Task: estimate the DFT-r2SCAN result for Cu6Zn6Sn [Immm].
Answer: nearest-neighbour Cu–Cu distance 2.46 Å, nearest-neighbour bond length d(Cu–Zn) 2.47 Å, nearest-neighbour Zn–Zn distance 2.57 Å and nearest-neighbour bond length d(Zn–Sn) 2.91 Å

Task: estimate the HSEsol result for SiS2-type BeBr2.
Answer: a 5.927 Å, length of lattice vector b 10.986 Å and c-axis lattice parameter 5.519 Å
Experiment gives BeBr2 (Ibam) a = 5.569, b = 10.405, c = 5.543 Å (diffraction, on the paper's own axes).

Task: estimate the DFT-HSE06 result for Ca2MnGaO5 [Pnma].
Answer: calculated bandgap 0.6 eV

Task: estimate the DFT-r2SCAN result for CsXeF7 [P213].
Answer: nearest-neighbour bond length d(Xe–F) 1.96 Å and nearest-neighbour bond length d(Cs–F) 3.13 Å